Calculated properties

- KLiTiS3 in C2/c: r2SCAN meta-GGA number of electrons in occupied 3p states per K atom 6.0, centre of gravity of the occupied K 3p states with respect to the top of the valence band -13.14 eV, number of electrons in occupied 3d states per Ti atom 2.6, number of electrons in occupied 3p states per S atom 4.9, centre of gravity of the occupied S 3p states with respect to the top of the valence band -2.14 eV
- Bi2SbS4Cl in C2/m: r²SCAN+rVV10 shifted to the HSE06 gap calculated excess of the optical onset over the energy gap 0.65 eV, absorption threshold for vertical transitions at α = 10 μm⁻¹ 1.52 eV, α_dir(589 nm) 23 per μm, maximum theoretical PV efficiency for a 0.5-micrometer-thick absorber (direct absorption only) 9.3 %
- Rb2KInI4 in P2/m: r2SCAN meta-GGA mass per unit volume 3.663 g cm⁻³, average distance from each atom to its closest neighbor 3.580 angstrom, length of lattice vector a 8.843 angstrom, cell length b 5.108 angstrom, cell length c 8.860 angstrom, lattice parameter β (conventional cell) 109.4 deg
- titanium arsenide (TiAs) in P63/mmc, +1.5% uniaxial strain along [11-20]: GGA-PBEsol bulk resistivity at room temperature 34.0 μΩ-cm
- HfMn5 in F-43m: r2SCAN meta-GGA density of states at the Fermi level with spin-orbit coupling 0.67 per eV per atom, spin-orbit-corrected cohesive energy E_coh 3.71 eV/atom
- Mn2Fe5Si8O24 in Pnnm: r²SCAN+U shifted to the HSE06 gap calculated excess of the optical onset over the energy gap 0.11 eV, absorption threshold for vertical transitions at α = 10 μm⁻¹ 4.66 eV, α_dir(589 nm) 0.00 per μm, maximum theoretical PV efficiency for a 0.5-micrometer-thick absorber (direct absorption only) 14.0 %
- YTi2Al4 in I4/mmm, (101) surface, ending in 2 Al over Ti: r2SCAN meta-GGA vacuum work function 4.48 eV
- Ti4NiAg in P4/mmm: GGA-PBEsol (remark: without LO-TO splitting) highest phonon wavenumber at q = 0 (without LO–TO splitting) 317 cm⁻¹
- zirconium carbosulfide MAX phase: r2SCAN meta-GGA ab-plane electron-phonon resistivity at room temperature 13.21 μΩ-cm, phonon resistivity ρph parallel to c at room temperature 27.34 μΩ-cm, electron-phonon mass enhancement parameter λ 0.158, mean free path of electrons at room temperature 19.70 nm [observed: resistivity = 176 μΩ cm (211 MAX phase, hexagonal, ceramic, 99.2% dense, 293.15 K, four-probe)]
- HfSSe, 2D sheet, two layers, parallel, Se over Hf: r²SCAN+D3(BJ) (remark: doubtful) VBM depth below vacuum 5.99 eV
- PrMgGa in P-62m: r2SCAN meta-GGA single-crystal elastic constant C11 101 GPa, single-crystal elastic constant C12 29.5 GPa, single-crystal elastic constant C13 39.1 GPa, single-crystal elastic constant C33 100 GPa, single-crystal elastic constant C44 57.5 GPa
- CdAl4As4Se in R3m, As on Se's site, in the growth that favours it most: r²SCAN with HSE06 band edges (remark: further charges may be stable) formation energy for EF in the middle of the band gap 0.38 eV